DFT results

At the HSE06 level, K2AgNbO4 [I-4] shows a length of lattice vector a of 5.672 Å, a lattice constant c of 9.780 Å, a density of 3.620 g/cm³, a mean NN distance of 2.117 Å and a K–neighbour distance averaged over the 4 closest atoms of 2.671 Å.

At the LDA level, wolframite-type MgMoO$_4$ shows a length of lattice vector a of 4.639 Å, a cell length b of 5.616 Å, a lattice constant c of 4.836 Å and a unit-cell angle β of 89.96 °.

At the r2SCAN level, MgSc$_2$Pd$_3$ [P4/mmm] (under 5 GPa) shows a length of lattice vector a of 3.236 Å, a lattice constant c of 9.469 Å, a density of 7.259 g/cm³, a mean NN distance of 2.770 Å, a minimum first-shell coordination distance d$_{min}$ of Pd of 2.751 Å and a longest center-to-vertex distance in the Pd coordination polyhedron of 3.236 Å.

According to HSE06, ilmenite-type MgSiO$_3$ has a length of lattice vector a of 4.724 Å, a lattice constant c of 13.55 Å, a density of 3.820 g/cm³, a mean NN distance of 1.808 Å, a minimum first-shell coordination distance d$_{min}$ of Mg of 1.991 Å and a longest center-to-vertex distance in the Mg coordination polyhedron of 2.171 Å. Measurements on MgSiO3 (R-3) find a = 4.735, c = 13.576 Å (akimotoite (ilmenite type), 298 K, after decompression from high-pressure run) and a density of 3.807 g/cm³ (ilmenite, 298 K).

At the HSE06+D3 level, CdI2-type SiS2 [P-3m1] shows a length of lattice vector a of 3.257 Å, a lattice constant c of 5.974 Å, a density of 2.790 g/cm³, a mean NN distance of 2.288 Å and a S–neighbour distance averaged over the 3 closest atoms of 2.288 Å. As measured, SiS2 (orthorhombic, Ibam) has a density of 2.02 g/cm³.

According to r2SCAN, Hg substituting for Zn (site 5 of 6) in Zn6STe5 [Pm] (1 in 12) has a length of lattice vector a of 7.380 Å, a cell length b of 4.272 Å, a lattice constant c of 10.45 Å, an average of the 4 shortest interatomic distances from the doping site of 2.772 Å and a per-atom volume change ΔV/V$_0$ of 1.907 %.

At the r2SCAN level, VW$_2$CN$_2$ [C2] (under 15 GPa) shows a length of lattice vector a of 6.175 Å, a cell length b of 4.863 Å, a lattice constant c of 3.922 Å, a density of 13.53 g/cm³, a mean NN distance of 2.109 Å and a minimum first-shell coordination distance d$_{min}$ of C of 2.113 Å.

At the r2SCAN level, TiAgCu4 [F-43m] shows a length of lattice vector a of 6.810 Å, a density of 8.622 g/cm³, a mean NN distance of 2.546 Å, a minimum first-shell coordination distance d$_{min}$ of Ti of 2.823 Å and a longest center-to-vertex distance in the Ti coordination polyhedron of 2.949 Å.

According to r2SCAN, Ti$_4$C$_2$GeSn [P$\bar{6}$m2] has a length of lattice vector a of 3.128 Å, a lattice constant c of 13.29 Å, a density of 5.996 g/cm³ and a mean NN distance of 2.307 Å.

According to r2SCAN, CdBiS$_2$Br [C2/m] has a length of lattice vector a of 13.07 Å, a cell length b of 4.030 Å, a lattice constant c of 9.653 Å, a density of 6.080 g/cm³, a mean NN distance of 2.648 Å and a β (conventional cell) of 91.58 °. In the lab, it shows a = 12.977 Å (293.15 K, X-ray diffraction, on the paper's own axes).

At the rev-vdW-DF2 level, AlB2-type UB$_2$ shows a length of lattice vector a of 3.076 Å and a lattice constant c of 4.019 Å. When it is measured, a = 3.129, c = 3.989 Å (hexagonal, B-rich).

At the HSE06+D3 level, La$_2$O$_2$(SO$_4$) [C2/c] shows a length of lattice vector a of 14.251 Å, a cell length b of 4.251 Å, a lattice constant c of 8.304 Å and a unit-cell angle β of 107.07 °. Measurements on it find a = 14.362, b = 4.288, c = 8.391 Å (single crystal, single-crystal diffraction, on the paper's own axes).

According to HSE06, body-centered cubic Ag$_3$PO$_4$ has a length of lattice vector a of 6.070 Å. Measurements on it find a = 6.01 Å (H2_1, diffraction).

According to r2SCAN, MgInAlO$_4$ [Imma] has a length of lattice vector a of 5.918 Å, a cell length b of 6.128 Å, a lattice constant c of 8.591 Å, a density of 4.905 g/cm³ and a mean NN distance of 1.973 Å.

At the r2SCAN level, P substituting for Bi in In2AsBi [P-4m2] (1 in 8) shows a length of lattice vector a of 4.499 Å, a lattice constant c of 6.405 Å, an average of the 4 shortest interatomic distances from the doping site of 2.596 Å and a per-atom volume change ΔV/V$_0$ of -2.571 %.

According to r2SCAN, YZrAs [I4/mmm] has a length of lattice vector a of 4.079 Å, a lattice constant c of 15.96 Å, a density of 6.380 g/cm³, a mean NN distance of 2.931 Å and a minimum interatomic distance of 2.884 Å.

At the PBEsol level, Se substituting for Cl in Na2CoF2Cl2 [C2/m] (1 in 8) shows a length of lattice vector a of 11.91 Å, a cell length b of 3.573 Å, a lattice constant c of 6.460 Å, an average of the 2 shortest interatomic distances from the doping site of 2.370 Å and a per-atom volume change ΔV/V$_0$ of 0.536 %.

At the r2SCAN level, GeSi$_{12}$C [R3m] shows a length of lattice vector a of 3.766 Å and a lattice constant c of 64.78 Å.

According to r2SCAN, Mg4AuAl [I422] (remark: doubtful: the k-mesh, or the interpolation on it, may be too coarse) has a length of lattice vector a of 6.754 Å and a lattice constant c of 5.314 Å.

At the PBEsol level, Ag$_3$HfF$_7$ [Cm] shows a length of lattice vector a of 7.552 Å, a cell length b of 7.799 Å, a lattice constant c of 6.245 Å and a β (conventional cell) of 119.8 °.

At the LAK level, MnP-type PdGe [Pnma] shows a length of lattice vector a of 5.903 Å, a cell length b of 3.565 Å and a lattice constant c of 6.495 Å. As measured, it has a = 5.782, b = 3.481, c = 6.259 Å (on the paper's own axes).

According to PBEsol, substitutional Pt on the Ru site in NbRuCoAg [Pmmm] (doped with 25% platinum) has a length of lattice vector a of 3.586 Å, a cell length b of 3.926 Å, a lattice constant c of 4.034 Å, an average of the 12 shortest interatomic distances from the doping site of 2.755 Å and a per-atom volume change ΔV/V$_0$ of 0.687 %.

According to r2SCAN, substitutional O on the N site in SrHN [Cmcm] (site fraction 1/16) has a length of lattice vector a of 5.202 Å, a cell length b of 6.440 Å, a lattice constant c of 5.448 Å, a mean nearest-neighbor distance d$_{NN}$ of the dopant site of 0.982 Å and a per-atom volume change ΔV/V$_0$ of 1.472 %.

According to r2SCAN, Ba$_2$MgGe$_2$O$_7$ [P$\bar{4}$2$_1$m] has a length of lattice vector a of 8.389 Å and a lattice constant c of 5.561 Å.